Experimental results

When H6CNClO (Pbcm, 40 atoms per cell, 100 K, diffraction) is measured, the cell volume V is 409.7 Å³. Researchers measured CuScSi (Fe2P type, P-62m, 9 atoms per cell, X-ray powder diffraction) and found that its cell volume V is 140.3 Å³. When LaOCl (PbFCl type, P4/nmm, Z = 2, 488 K, X-ray powder diffraction) is measured, the cell volume V is 117.7 Å³. When TbO2 (CaF2 type (C1), Fm-3m, 12 atoms per cell) is measured, the cell volume V is 141.4 Å³. When Yb (P63/mmc, 2 atoms per cell, diffraction) is measured, the cell volume V is 83.25 Å³. Researchers measured Co3S4 (spinel, Fd-3m, Z = 8) and found that its cell volume V is 830.6 Å³. Researchers measured CuHgSCl (Pbam, 32 atoms per cell, diffraction) and found that its cell volume V is 715.6 Å³. Researchers measured Hf2Pd (I4/mmm, Z = 2, diffraction) and found that its cell volume V is 116.9 Å³.